{"formula": "In2Au4SbBi", "sg": "Fmmm", "xc": "AM05", "remark": "doubtful", "N(E) within ~0.2 eV of E_F [states/eV per atom]": 0.461}
{"formula": "ZnNi2Hf3", "sg": "No. 123", "xc": "r2SCAN meta-GGA", "average atomic basin volume of hafnium from Bader analysis [Å³]": 14.9, "average atomic basin volume of nickel from Bader analysis [Å³]": 17.6, "average atomic basin volume of zinc from Bader analysis [Å³]": 18.6}
{"formula": "AgPdLa2Sb4", "sg": "No. 115", "xc": "r2SCAN+rVV10", "formation enthalpy [eV/atom]": -0.9}
{"formula": "GaAgSeS", "sg": "No. 24", "case": "T/K = 300", "xc": "r2SCAN meta-GGA", "lattice thermal conductivity [W/m·K]": 0.60, "κ_lat without phonon-isotope scattering [W/m·K]": 0.60, "lattice thermal conductivity at a grain size of 100 nm [W/m·K]": 0.56, "phonon thermal diffusivity D_ph [mm²/s]": 0.35, "ρc_v [MJ/(m³ K)]": 1.68, "heat-capacity-weighted mean anharmonic linewidth relative to frequency (%)": 6.0}
{"formula": "ordered Ta2W0.5Mo0.5", "sg": "No. 123", "xc": "PBEsol with spin–orbit coupling", "phonon cutoff energy [meV]": 30}
{"formula": "MgAgPtZn", "sg": "F-43m", "xc": "DFT-LDA", "volume [Å³/atom]": 15}
{"formula": "WY6O12", "sg": "No. 148", "case": "T/K = 600", "xc": "r2SCAN meta-GGA", "frequency below which phonons contribute 50% of κ_L [cm-1]": 62, "frequency below which phonons contribute 90% of κ_L [cm-1]": 208}
{"formula": "SrRu2O6", "sg": "P-31m", "xc": "r2SCAN meta-GGA", "remark": "without LO-TO splitting", "top zone-centre optical mode [cm-1]": 650, "experimental value": "highest zone-centre phonon 632.5 cm⁻¹ (layered hexagonal, Ru honeycomb, powder, 300 K, polarized Raman)"}
{"formula": "HfPdNiAl", "sg": "P-6m2", "xc": "DFT (PBEsol)", "formation enthalpy [eV/atom]": -0.7}
{"formula": "In2Rh2Mg3", "sg": "No. 166", "xc": "r2SCAN meta-GGA", "g(E_F) [per eV per atom]": 0.43}
{"formula": "Bi3LaSe6", "sg": "No. 11", "case": "substitutional lead impurity at the bismuth site (PbBi), Wyck. 2e, frac. coords 0.34 0.25 0.44, defect's lowest-energy growth limit", "xc": "r2SCAN+rVV10 with HSE06 band edges", "remark": "further charges may be stable", "defect formation energy at mid-gap [eV]": 0.22}
{"formula": "IrYF6", "sg": "No. 148", "case": "Ir and Y on each other's sites, charge: 0", "xc": "r2SCAN meta-GGA", "E_f (close antisite pair) [eV]": 0.33}